DFT results

HSE06 run on orthorhombic GeNb2O10Sr3 [No. 63] finished: calculated least direct gap = 3.07 eV
r2SCAN run on orthorhombic BaCoOS [No. 63] finished: largest atomic moment = 2.19 μB, magnetisation = 0.00 T, lead of parallel spins over the best other order = -124 meV per magnetic atom [experiment: ordered moment = 3.017 μB (orthorhombic, BaZnSO type, single crystal, for Co, 100 K, neutron Laue diffraction refinement)]
r2SCAN run on theta-TaN [P-6m2] finished: density of states within about 0.2 eV of the Fermi level = 0.027 states/eV per atom
r²SCAN+rVV10 run on trigonal Ac2O3 [No. 164] finished: density = 9.21 g/cm³, energy above competing phases = -476 meV/atom, cohesive energy = 6.90 eV/atom [experiment: density = 9.19 g/cm³ (hexagonal La2O3 type, X-ray diffraction)]